First-principles data

KNa3Se2 in P-4m2; HSE06 hybrid DFT; calculated minimum direct band gap: 2.952 eV
ZnAl2SnN4 in Pm; QSGW; calculated minimum direct band gap: 3.075 eV
MgCd3Se2Te2 in Cmm2; r2SCAN0; calculated minimum direct band gap: 2.628 eV; optical transition energy (median): 6.546 eV
In2AlGaSe4 in C2; sX-LDA; calculated minimum direct band gap: 1.385 eV
Cs2Al2P2S in C2/m, +1% biaxial strain in the (001) plane; HSE06 hybrid DFT; calculated minimum direct band gap: 2.846 eV; energy difference ΔE with respect to the unstrained lattice: 1.383 meV per atom; mean biaxial stress (tension positive): 0.773 GPa
GaAl3P2As2 in Amm2; HISS; calculated minimum direct band gap: 2.444 eV
ZnSnGePAs in P1, -2% biaxial strain in the (001) plane; r2SCAN meta-GGA (remark: doubtful: the gap is so narrow that the bands may be crossed or inverted); calculated minimum direct band gap: 0.459 eV
Na2TiTeO6 in Fm-3m; r2SCAN meta-GGA; calculated minimum direct band gap: 2.400 eV
CoAg3C6As6 in P-31m; MGGAC; calculated minimum direct band gap: 1.623 eV
Sr2Sc2O5 in Pbam, at 6 GPa; ωB97X; calculated minimum direct band gap: 9.489 eV
C8H7BrO2 in P-1, P = 6 GPa; HSE06+D3(BJ); calculated minimum direct band gap: 2.998 eV
scandium arsenate in Cmmm; HSE06 hybrid DFT; calculated minimum direct band gap: 2.662 eV
chalcopyrite CuBS2, under uniaxial strain of +4.5% in the [001] direction, other dimensions fixed; HSE06 hybrid DFT; calculated minimum direct band gap: 3.106 eV; vs experiment: unstrained CuBS2 (I-42d): band gap = 3.61 eV (powder, UV-Vis diffuse reflectance)
germanium monoxide in Imm2, P = 2 GPa; optPBE-vdW; calculated minimum direct band gap: 2.262 eV
Ge3Cl8 in F-43c, P = 2 GPa; vdW-DF3-opt2; calculated minimum direct band gap: 3.402 eV
Ga2Al2Se3S in P3m1, P = 2 GPa; r2SCAN+D3(BJ); calculated minimum direct band gap: 1.971 eV
AlBiO4 in P3121; vdW-DF2; calculated minimum direct band gap: 0.898 eV
BeMg3Te4 in Cm, under uniaxial strain of -1.5% in the [010] direction, other dimensions fixed; DFT-LDA; calculated minimum direct band gap: 2.134 eV
InAl5SbAs5 in P3m1, P = 2 GPa; PBE0; calculated minimum direct band gap: 1.954 eV; optical transition energy (median): 5.566 eV
Au2SnS3 in Cc; HSE06 hybrid DFT; calculated minimum direct band gap: 1.891 eV
CaZnAsI in R-3m; HSE06+D3(BJ); calculated minimum direct band gap: 1.545 eV; hole effective mass (harmonic mean over directions): 0.315 mₑ
Cd3ZnSTe3 in R3m, (11-20) biaxial strain, ε = -3%; HSE06 hybrid DFT; calculated minimum direct band gap: 1.145 eV; energy difference ΔE with respect to the unstrained lattice: 13.88 meV per atom; mean biaxial stress (tension positive): -2.379 GPa
macedonite (lead titanate), (100) biaxial strain, ε = +2%; HSE06 hybrid DFT; calculated minimum direct band gap: 3.850 eV
ceria (CeO2), uniaxial strain ∥ [001]: -0.75%; revTPSS; calculated minimum direct band gap: 2.083 eV; vs experiment: unstrained CeO2 (cubic fluorite, Fm-3m): smallest direct gap = 3.27 eV (powder, UV-vis absorption)